Computed values

According to GGA-PBEsol, Sc₄PSe₃ (Cmmm) has a bulk modulus of 92 GPa.
According to r²SCAN, ordered ScSe₀.₇₅S₀.₂₅ (Cmmm) has an elastic constant (C44) of 27.7 GPa, an elastic constant (C55) of 87.3 GPa and an elastic constant (C66) of 34.1 GPa.
At the r²SCAN level, Sc2Co12P7 (P-6) shows a formation energy of -0.74 eV/atom.
According to r²SCAN, CrRuRhGa (F4̄3m) has a states at the Fermi level of 0.024 per eV per atom.
According to r²SCAN, La₆MgAl₅ (Cmmm) has a unscreened plasma energy of free electrons of 2.46 eV, a least unscreened plasma energy over polarisations of 2.33 eV, a lowest plasmon of 11.78 eV, a plasmonic quality −ε1/ε2 at 633 nm of 0.07, a sunlight absorbed by an opaque piece of 39 % and a daylight through a 10 nm film of 18 %.
At the r2SCAN+U shifted to the HSE06 gap level, PbNiUO₆ (P312) shows a refractive index at long wavelengths of 2.36, an electronic permittivity of 5.58, a refractive index at 589 nm of 2.53, a birefringence at long wavelengths of 0.078, a birefringence at 589 nm of 0.076 and an onset of direct absorption at 1 per μm of 2.50 eV.
According to r2SCAN+rVV10, Ba₆IrP₂Br₃ (C2/m) (T/K = 600) has a frequency below which heat is carried (50%) of 35 cm-1 and a frequency below which heat is carried (90%) of 77 cm-1.
At the r2SCAN+rVV10 level, SrZn2Br6 (C2/c) shows an electron effective mass of 0.40 m_e.
At the r2SCAN+rVV10 shifted to the HSE06 gap level, RbNa₂PS₄ (P4̄2₁c) shows a refractive index at long wavelengths of 1.98, an electronic permittivity of 3.92, a refractive index at 589 nm of 2.04, a birefringence at long wavelengths of 0.027, a birefringence at 589 nm of 0.030 and a Abbe number of 24.
At the r2SCAN+rVV10 level, TcI₃Cl (C2/m) shows a mean Bader basin volume (Tc) of 15.3 Å³, a mean Bader basin volume (I) of 39.1 Å³ and a mean Bader basin volume (Cl) of 29.5 Å³.
According to r2SCAN shifted to the HSE06 gap, Na2CuSiS4 (I-4) has a refractive index at 589 nm (across c) of 2.88 and a refractive index at 589 nm (along c) of 1.77.
At the r²SCAN level, CsPuCO₅ (P6₃/mmc) shows a formation energy of -2.50 eV/atom.
At the r²SCAN level, MgNiIn (P2₁/m) shows a colour CIELAB (L*) of 74, a colour CIELAB (a*) of 4, a colour CIELAB (b*) of -1 and a colour CIELAB (C*) of 4.
At the r²SCAN level, YMgPdGa (F4̄3m) shows an interband ε2 (0.5 eV) of 45, an interband ε2 (0.75 eV) of 41, an interband ε2 (1 eV) of 28, an interband ε2 (1.25 eV) of 21, an interband ε2 (1.5 eV) of 13 and an interband ε2 (2 eV) of 6.9.
According to N12, a neutral Rh vacancy (site 3 of 3) in La₂Rh₄AlGe₃ (P4̄m2) (supercell size: 30 atoms) has a density of states within about 0.4 eV of the Fermi level of 0.648 states/eV per atom.
At the GGA-PBEsol level, TaPd (P4/nmm) shows a density of states within about 0.4 eV of the Fermi level of 0.607 states/eV per atom.
According to HSE, a C-for-O substitution in Al₃NO₃ glass (average over sites) (remark: this method failed its lab check in oxides; a learned potential made the glass) has a transition level above valence band (+2/+1) of 1.87 eV, a transition level below conduction band (+2/+1) of 2.70 eV, a transition level above valence band (+1/0) of 2.13 eV, a transition level below conduction band (+1/0) of 2.44 eV, a transition level above valence band (0/-1) of 2.64 eV and a transition level below conduction band (0/-1) of 1.93 eV.
According to r2SCAN+rVV10, La₄Sb₂N₂S (C2/m) has a calculated band gap with spin-orbit coupling of 0.00 eV.
At the r2SCAN+rVV10 with HSE06 band edges level, a native F interstitial in Sn(PF₆)F (P1) (under the most favorable growth conditions for the defect) shows a formation energy with Fermi level in mid gap of 1.48 eV.
According to r²SCAN, SrZr2N3 (Immm) has a nearest neighbours (Zr–N) of 2.08 Å and a nearest neighbours (Sr–N) of 2.88 Å.
At the r2SCAN+rVV10 shifted to the HSE06 gap level, C₁₄H₁₀BrN₃O₃S (P1̄) shows a refractive index at 589 nm (at 39° from b) of 1.66, a refractive index at 589 nm (at 39° from c) of 2.01 and a refractive index at 589 nm (at 52° from a) of 2.19.
At the r2SCANh level, Ba2SmInSe5 (Cmc21) shows a volume of 30.8 Å³/atom. When it is measured, the volume is 29.67 Å³/atom (153 K, diffraction).
According to r²SCAN, LaCrSe₃ (Pnma) (T/K = 600) has a lattice thermal conductivity of 1.6 W/(m K), an isotopically pure lattice thermal conductivity of 1.6 W/(m K), a lattice thermal conductivity in 100 nm grains of 1.4 W/(m K), a lattice thermal diffusivity of 0.88 mm²/s, an isochoric heat capacity of 1.79 MJ/(m³ K) and a heat capacity weighted anharmonic linewidth percent of frequency of 2.3.
According to GGA-PBEsol, beta-AgI (P63mc) (remark: doubtful) has a static dielectric constant of 7.0. In the lab, AgI (P63mc) shows a static permittivity of 7 (β, wurtzite).